Heat capacity at 300 K: theory against experiment

chalcopyrite ZnGeP2 (I-42d). Calculations give 87.88 J/(K mol ZnGeP2) with DFT (PBEsol), 87.2 J/(K mol ZnGeP2) with a learned potential, quasi-harmonic to first order, at constant pressure, without any electrons' part, on a structure that the potential relaxed and DFT didn't and 88 J/(K mol ZnGeP2) with DFT (r2SCAN). Measurements give 92.8 J/(mol K) (heat capacity, single crystal) and 78.4 J/(mol K) (heat capacity, single crystal).

zinc-blende CdTe. Calculations give 48.82 J/(K mol CdTe) with DFT (PBEsol), 48.68 J/(K mol CdTe) with DFT (LDA) and 48.9 J/(K mol CdTe) with DFT (r2SCAN). Measurements give 50.4 J/(mol K) (heat capacity, 300 K).

OsO2 (P42/mnm). Calculations give 54.24 J/(K mol OsO2) with PET-OMAD-S (machine-learned potential) and 54.6 J/(K mol OsO2) with DFT (PBEsol). Experiment gives 57.09 J/(mol K) (heat capacity, tetragonal, 298 K) and 13.646 cal/(mol K) (heat capacity, 298 K).

orthorhombic InS (Pnnm). Calculations give 46.56 J/(K mol InS) with DFT (PBEsol) and 47 J/(K mol InS) with PET-OMAD-S (machine-learned potential). In the lab it is 48.1 J/(mol K) (heat capacity, 298 K), 11.502 cal/(mol K) (heat capacity, 298 K) and 49.5 J/(mol K) (heat capacity).

ThCr2Si2-type BaRu2As2. Calculations give 119.5 J/(K mol BaRu2As2) with DFT (PBEsol) and 118.5 J/(K mol BaRu2As2) with PET-OMAD-S (machine-learned potential). In the lab it is 120 J/(mol K) (heat capacity, polycrystal, 295 K, PPMS calorimetry).

T′-Sm2CuO4 (I4/mmm). Calculations give 148.4 J/(K mol Sm2CuO4) with a learned potential, quasi-harmonic to first order, at constant pressure, on a structure that the potential relaxed and DFT didn't. Experiment gives 152 J/(mol K) (heat capacity, 298 K, low-temperature calorimetry of Holubar et al.) and 157.9 J/(mol K) (heat capacity, polycrystal, 298 K, DSC).

NaNCO (R3m). Calculations give 75.56 J/(K mol NaNCO) with DFT (PBEsol). Measurements give 86.6 J/(mol K) (heat capacity, 298 K).

α-SnO. Calculations give 43.6 J/(K mol SnO) with r2SCAN+rVV10, quasi-harmonic to first order, at constant pressure, with the electrons' part, if any and 43.6 J/(K mol SnO) with r2SCAN+rVV10. Experiment gives 10.6 cal/(mol K) (heat capacity, 298 K).